We ran HSE06 on N on O's site in AgSO3F [P21] (site 2a at 0.06 0.27 0.75) (remark: further charges may be stable) and found that its transition level above valence band (0/-1) is 1.67 eV and its transition level below conduction band (0/-1) is 2.72 eV. When cubic magnesium rhodium hydride (MgRh₃H) [Pm3̄m] is calculated with anisotropic Eliashberg theory in r2SCAN, the superconducting temperature by anisotropic Eliashberg theory in r2SCAN, with any correction for spin-orbit coupling is 0.0 K. We ran HSE06 on Ge5Si11 [P1] and found that its theoretical least direct gap is 1.41 eV. We ran r2SCAN+rVV10 on P-4m2 InGaSb2(001) [zincblende (100)] on I-42d CuInTe2(001), fit 3 and found that its shortest distance across is 2.53 Å. When tetragonal strontium manganese silicide (SrMn₂Si₂) [I4/mmm] is calculated with r²SCAN, the shear modulus is 60.3 GPa, the Young's modulus is 139 GPa, the Poisson ratio is 0.16, the density is 4.43 g/cm³, the hydrostatic bulk modulus is 67.3 GPa and the universal anisotropy index is 0.11. We ran r²SCAN on Sr4Ta2O9 [P63/m] and found that its shear modulus is 44.4 GPa, its Young's modulus is 115 GPa, its Poisson ratio is 0.30, its density is 6.04 g/cm³, its hydrostatic bulk modulus is 91.7 GPa and its universal anisotropy index is 0.17. When P vacancy in In4As3P [P-43m] is calculated with DD-RSH-CAM, the transition level above valence band (+3/+1) is 0.16 eV, the transition level below conduction band (+3/+1) is 0.56 eV, the transition level above valence band (+1/0) is 0.71 eV and the transition level below conduction band (+1/0) is 0.00 eV. When tetragonal CuCa₂O₂F₂ [I4/mmm] is calculated with r²SCAN, the density is 3.995 g/cm³, the mean distance to the nearest neighbour is 2.090 Å, the lattice constant a is 3.772 Å, the lattice constant c is 12.48 Å and the mean distance from the Ca site to its 9 nearest neighbours is 2.585 Å. We ran PBEsol on La4AlGa3 [Cm] (+2% biaxial strain in the (001) plane) and found that its lowest optical phonon at the zone centre (negative if imaginary) is 59.21 cm⁻¹. We ran r²SCAN on orthorhombic Ta₃La₂O₈S₂ [Pnnm] (at 300 K) and found that its frequency below which heat is carried (50%) is 47 cm-1 and its frequency below which heat is carried (90%) is 159 cm-1. We ran r²SCAN on RuSn [Pm-3m] and found that its interband ε2 (0.5 eV) is 59, its interband ε2 (0.75 eV) is 27, its interband ε2 (1 eV) is 24, its interband ε2 (1.25 eV) is 20, its interband ε2 (1.5 eV) is 18 and its interband ε2 (2 eV) is 24. When hexagonal zirconium aluminum phosphide (Zr₆Al₂P) [P6̄2m] is calculated with PBEsol, the energy of formation is -0.64 eV/atom. We ran r²SCAN on cubic intermetallic LiTiRhPb [F4̄3m] (-0.5% uniaxial strain along [001]) and found that its density is 9.448 g/cm³, its mean distance to the nearest neighbour is 2.751 Å, its shortest distance from Ti to its first shell of neighbours is 2.751 Å, its longest distance from Ti to its first shell of neighbours is 2.751 Å and its mean transverse strain is 0.196 %. When LiAlSe2 [Pna21] is calculated with r²SCAN, the theoretical least direct gap is 3.81 eV. As measured, it has a band gap of 3.6 eV (powder, optical band gap). We ran r2SCAN+rVV10 shifted to the HSE06 gap on monoclinic Ba₂GeBi₂ [P2₁/c] and found that its theoretical onset above band gap is 0.45 eV, its onset of direct absorption at 10 per μm is 1.32 eV, its direct absorption at 589 nm is 40 per μm and its efficiency of an ideal solar cell 0.5 μm thick by direct absorption is 8.7 %. When tetragonal barium gold gallium germanide (BaAu₂GaGe) [I4̄m2] is calculated with r²SCAN, the bulk modulus is 66 GPa. We ran r2SCAN with HSE06 band edges on a substitutional La impurity at the Sr site in orthorhombic strontium tin sulfide (SrSnS₃) [Pnma] (in the growth that favours it most) and found that its formation energy with Fermi level at valence band top (charge +1) is -1.06 eV and its formation energy with Fermi level at valence band top (charge 0) is 0.52 eV. We ran r2SCAN+rVV10 on orthorhombic Rb₃Br₂Cl [Immm] and found that its quadrupole coupling size (Cl) is 0.834 MHz and its highest NQR line (Cl) is 0.447 MHz. When tetragonal ordered W₂.₅Mo₀.₅Al [P4̄m2] is calculated with PBEsol, the volume is 15.1 Å³/atom. When triclinic C₇H₁₃N₃ [P1̄] is calculated with HSE06, the theoretical least direct gap is 5.28 eV and the theoretical band gap with spin-orbit coupling is 5.20 eV. We ran PBEsol on MoIrZn [P4mm] and found that its elastic constant C33 is 254.2 GPa, its elastic constant C44 is 144.9 GPa, its Drude plasma energy (mean over directions) is 5.190 eV, its Drude plasma energy (in the basal plane) is 5.858 eV, its Drude plasma energy (along c) is 3.486 eV and its resistivity times mean free path, ρλ (mean over directions) is 11.92 10⁻¹⁶ Ω m². When amorphous Ti0.9Sc0.1O1.95 on monolayer WSe2 is calculated with r2SCAN with hybrid band edges (remark: a learned potential made the glass; this method failed its lab check), the hole barrier is 3.301 eV. When monoclinic scandium platinum silicide (ScPt₂Si₃) [C2/m] is calculated with r²SCAN, the absorption of a small sphere in water (400 to 700 nm) is 11 μm²/μm³ and the absorption of a small sphere in water (700 to 1350 nm) is 6.9 μm²/μm³. We ran r2SCAN+rVV10 on triclinic C₁₂H₁₈FeO₆Sn [P1̄] and found that its mean Bader basin volume (Fe) is 11.1 Å³, its mean Bader basin volume (Sn) is 17.5 Å³, its mean Bader basin volume (H) is 6.9 Å³, its mean Bader basin volume (C) is 9.3 Å³ and its mean Bader basin volume (O) is 18.1 Å³.